- platinum(IV) sulfide [#166], As-for-S substitution (As_S): r2SCAN+rVV10 with HSE06 band edges (remark: further charges may be stable) zero phonon line (electron capture at charge 0) 1.20 eV, relaxation energy (electron capture at charge 0) 0.11 eV, mean phonon energy (electron capture at charge 0) 22 meV, lower bound on the Huang Rhys factor (electron capture at charge 0) 4.9, classical barrier to nonradiative capture (electron capture at charge 0) 2.73 eV, emission peak if radiative (electron capture at charge 0) 1.09 eV
- Rb₃MoH₇ [#42]: DFT (r2SCAN) distance to the next valence band of its spin 0.00 eV
- Zr₃Ga [#194]: DFT (PBEsol) elastic constant C33 187.1 GPa, elastic constant C44 49.84 GPa, Poisson's ratio (Hill average) 0.329, longitudinal speed of sound in a polycrystal 4.796 km/s, transverse speed of sound in a polycrystal 2.420 km/s, elastic Debye temperature 298.0 K
- KMnAs [#129]: r2SCAN+rVV10 largest atomic moment 4.06 μB, magnetisation 0.00 T, lead of parallel spins over the best other order -386 meV per magnetic atom [lab value: ordered moment = 4.03 μB (for Mn, at 14 K, by neutron diffraction)]
- MgCuGe [#129]: DFT (r2SCAN) formation energy -0.19 eV/atom
- ordered Cd₀.₂₅Hg₀.₇₅S₀.₅Te₀.₅ [#160]: vdW-DF2 (remark: without LO-TO splitting) highest zone-center phonon 221 cm-1
- Co₅AlO₈ [#166], at T = 300 K: r2SCAN+U cubic forces at classical thermal displacements percent of harmonic 13, four phonon percent of heat carrying phonons scattering 3, tunnelling percent of conductivity 1
- ordered Rb₀.₅Na₁.₅AuSb [#6]: hybrid DFT (HSE06) theoretical least direct gap 1.16 eV, theoretical band gap with spin-orbit coupling 0.68 eV, theoretical least direct gap with spin-orbit coupling 1.06 eV
- HfZrAl [P63/mmc]: DFT (r2SCAN) interband ε2 (3 eV) 19, interband ε2 (5 eV) 8.8
- CaGe(BO3)2 [R-3]: r2SCAN + spin-orbit coupling valence spin splitting 0.00 meV, valence spin splitting coefficient α 0.00 eV Å, conduction spin splitting 0.00 meV, conduction spin splitting coefficient α 0.00 eV Å
- RbK2Ag3P2 [R-3m]: phonons at Γ and the response to a field (r2SCAN+rVV10) static permittivity, as AMSET was given it 10.8, polar phonon's effective energy 17 meV
- Cu₃As₄O₆F₆ [#8]: hybrid DFT (HSE06) sizes of the largest moments within atomic spheres (Cu) 0.83 μB
- La2Ag3InGa4 [P-4m2]: DFT (r2SCAN) permittivity at 633 nm (ε1) -3.6, permittivity at 633 nm (ε2) 18
- Ca₃AlO [#221], ε_[110] = -0.5%, uniaxial: SOGGA (remark: doubtful: the k-mesh, or the interpolation on it, may be too coarse; without LO-TO splitting) highest zone-center phonon 287 cm-1
- ordered Zr₀.₅Ti₀.₅Fe [#225]: DFT (r2SCAN) mean Bader basin volume (Zr) 14.1 Å³, mean Bader basin volume (Ti) 11.1 Å³, mean Bader basin volume (Fe) 17.8 Å³
- YMn2ScO6 [P31m]: hybrid DFT (HSE06) theoretical least direct gap 2.63 eV
- Sc₁₁Fe₄ [#225]: DFT (r2SCAN) formation energy 0.03 eV/atom
- pyrochlore bismuth platinate: hybrid DFT (HSE06) theoretical band gap 2.10 eV
- LiPd₂Al₄ [#166]: DFT (r2SCAN) resistivity times mean free path along worst axis 10.2 ×10⁻¹⁶ Ω m²
- silicon diselenide [#122]: hybrid DFT (HSE06) theoretical band gap 3.40 eV [lab value: SiSe2 (phase not stated): band gap = 2.4 eV]
- ZrB2 on AlGaAs2(001): DFT (r2SCAN) interface energy 1.32 J/m²
- CH₆F₆N₃P [#166]: r2SCAN+rVV10 energy above hull 0.0 meV/atom, cohesive energy 4.12 eV/atom, density 2.26 g/cm³
- Ni₃P(110)/LiH(100) interface: r2SCAN+rVV10 shortest distance across 1.59 Å, interface dipole 2.31 eV
- ErBiW₂O₉ [#62]: B3LYP (remark: 4f levels left out) theoretical least direct gap 4.73 eV